DFT results

| crystal | space group | case | method | remark | result | experiment |
|---|---|---|---|---|---|---|
| KSbS2 | C2/c | temperature: 300 | Boltzmann equation in PET-MAD, on a structure that the potential relaxed and DFT didn't | - | directionally averaged lattice contribution to the thermal conductivity at 300 K (MLFF + BTE) 1.22 W/m-K; κL along the highest-κL direction (BTE, MLIP, 300 K) 1.69 W/m-K; min. principal κL (300 K, BTE, MLIP) 0.88 W/m-K; max-to-min anisotropy ratio of the phonon thermal conductivity at 300 K from BTE calculations with a machine-learned force field 1.93; isotopically pure mean κL at 300 K (MLIP, BTE) 1.22 W/m-K; average fractional linewidth Γ/ω at T = 300 K from the phonon BTE with an ML potential 5.4 % | thermal conductivity = 1.58 W/(m K) (300 K) |
| AuSc2GeTe5 | P2/m | - | r2SCAN+rVV10 | - | εs 42.6 | - |
| BI3 | P6_3/mmc | - | HSE | - | calculated Eg 3.06 eV | - |
| Cs2Pb3Te3Cl2 | I4/mmm | - | r2SCAN+rVV10 | - | net magnetic moment μ 0.00 μB/atom | - |
| NaTlF4 | I4_1/amd | - | HSE | - | calculated Eg (direct) 4.08 eV | - |
| HfSSe | P3m1 | isolated sheet, 5 monolayers | HSE06@PBE | - | calculated Eg 1.35 eV | - |
| Cs3Bi | Cmcm | - | GGA-PBE | - | volume per atom 64.8 Å³ per atom | - |
| MnP-type WP | Pnma | spin polarisation off | r²SCAN | - | density 12.27 g/cm³; cohesive energy per atom 6.07 eV atom⁻¹; D(EF) 0.37 per eV per atom | WP (MnP-type, Pnma): density = 12.3 g/cm³ |
| Rb2PdCl6 | P-3m1 | - | r2SCAN+rVV10 | - | density 3.43 g/cm³; formation energy with respect to competing phases 47 meV atom⁻¹; cohesive energy per atom 3.00 eV atom⁻¹ | - |
| CdCl2 | R-3m | - | PBE+D3(BJ) | without LO-TO splitting | highest Γ-point phonon frequency 225 cm⁻¹ | - |
| cubic perovskite BaZrO3 | - | - | r²SCAN | - | net magnetic moment μ 0.00 μB/atom | - |
| Sr2NiNbO6 | I4/m | - | r²SCAN | - | density 5.86 g/cm³; formation energy with respect to competing phases 3 meV atom⁻¹; cohesive energy per atom 5.86 eV atom⁻¹; D(EF) 0.10 per eV per atom | - |
| AgMnCrTe4 | Imma | - | GGA-PBE | - | net magnetic moment μ 0.87 μB/atom | - |
| Cs2MnGeCl6 | Fm-3m | - | r²SCAN | - | largest local moment 4.41 μB; saturation magnetization 0.00 T; FM stabilisation energy against the most favourable competing order -10 meV per magnetic atom | - |
| GaSb:Be (N_Be = 10^18.1 cm⁻³, T_growth = 520 °C, anion share = 0.5) | - | - | r2SCAN | an upper limit | log10 of the compensating charge concentration in cm⁻³ 12 | - |
| K2CaGe2Te2O12 | P-3 | - | HSE06+D3 | - | calculated Eg (direct) 5.34 eV; density 4.68 g/cm³; formation energy with respect to competing phases 75 meV atom⁻¹ | - |
| zircon-type CaCrO4 | - | - | r²SCAN | - | heat of formation -2.53 eV atom⁻¹ | formation enthalpy = -1379 kJ/mol (298.15 K) |
| MgAl4B | P6/mmm | - | r²SCAN | - | density 2.42 g/cm³; formation energy with respect to competing phases 247 meV atom⁻¹; cohesive energy per atom 3.51 eV atom⁻¹; D(EF) 0.36 per eV per atom | - |
| SnSi3O8 | C2/m | - | GGA-PBE | - | heat of formation -2.22 eV atom⁻¹ | - |
| Ca4Rh6InP6 | Im-3m | - | GGA-PBEsol | - | density 6.35 g/cm³; D(EF) 0.23 per eV per atom | - |
| KGe3NbO9 | P-6c2 | - | r²SCAN | - | hydrostatic charge constant (dh) 0.0 pC/N; largest shear component of the piezoelectric tensor dij 1.7 pC/N; max. thickness-shear k² 0.1 % | - |
| Hg2SnF4 | I4/m | - | HSE | - | calculated Eg 2.05 eV | - |
| SrGaSi | P-6m2 | - | r²SCAN | - | calculated Eg 0.00 eV | - |
| Sc2SeTeS | - | isolated sheet | LAK | doubtful | EA 4.91 eV | - |
| K2NiF4-type Ba2SnO4 | - | [001] axis strained by +1.6%, remaining dimensions unchanged | optB88-vdW | - | electron effective mass m* 0.36 mₑ | - |
| ordered Hf0.25Zr0.5Ti0.25 | P-6m2 | - | PET-OMAD, Reuss's bound at 300 K (on a structure that the potential relaxed and DFT didn't) | - | MLIP-predicted bulk modulus (Reuss average) at 300 K 92 GPa | - |
| alpha-Co | P6_3/mmc | transition: Curie | PBE linear response, mean field | - | linear-response mean-field estimate of the Curie point 1899 K | - |
| Cs3OCl | P6_3/mmc | - | r2SCAN+rVV10 | - | heat of formation -1.65 eV atom⁻¹ | - |
| NaTl2ScF6 | Fm-3m | - | r²SCAN | - | heat of formation -3.12 eV atom⁻¹ | - |
| Na3AlP2 | Ibam | - | GGA-PBE | - | volume per atom 22.8 Å³ per atom | volume = 22.63 Å³/atom (diffraction) |
| Ta2Mo3 | R-3m | - | r²SCAN | - | lowest optical-branch frequency at the BZ center (negative for an imaginary mode) 153.8 cm⁻¹ | - |
| Cs3NiO2(O2)2 | P-1 | - | r2SCAN+U | - | largest local moment 0.81 μB; saturation magnetization 0.15 T | - |